Calculated properties

tetragonal AgCd2InSe4 (I-42m) by sX-LDA → V/N 27.6 Å³/atom
cubic BNbO4 (F-43m) by AM05 → V/N 18.3 Å³/atom [expt.: BNbO4 (I41/amd): volume = 8.81 Å³/atom (diffraction)]
BeZnS2 (P-4m2), -1.5% uniaxial strain along [001] by r²SCAN → V/N 16.8 Å³/atom
rhombohedral RuCuBi2O6 (R3) by r²SCAN (remark: not the ground state; doubtful) → V/N 12.7 Å³/atom
Ba2MnO3 (Immm) by PET-OMat-S (machine-learned potential) → V/N 18.1 Å³/atom [expt.: Ba2MnO3 (Cc): volume = 17.88 Å³/atom (diffraction)]
trigonal ZrTaSnSe6 (P3m1) by HSE06+D3(BJ) → V/N 22.8 Å³/atom
KCdAsCl6 (P312) by r²SCAN+rVV10 → V/N 28.2 Å³/atom
tetragonal LaVO4 (I4_1/a) by AM05 → V/N 13.3 Å³/atom [expt.: LaVO4 (P21/c): volume = 13.91 Å³/atom (diffraction)]
monoclinic Sc6ZnSe5 (C2/m) by PET-OMat-S (machine-learned potential) → V/N 20.7 Å³/atom
Ga3AlN2P2 (Cmm2) by GGA-PBEsol → V/N 15.2 Å³/atom
LiCuAlGaSe4 (Aem2) by GGA-PBEsol → V/N 22.1 Å³/atom
monoclinic ordered Si0.5Ge0.5S2 (P2_1) by HSE06+D3(BJ) → V/N 22.5 Å³/atom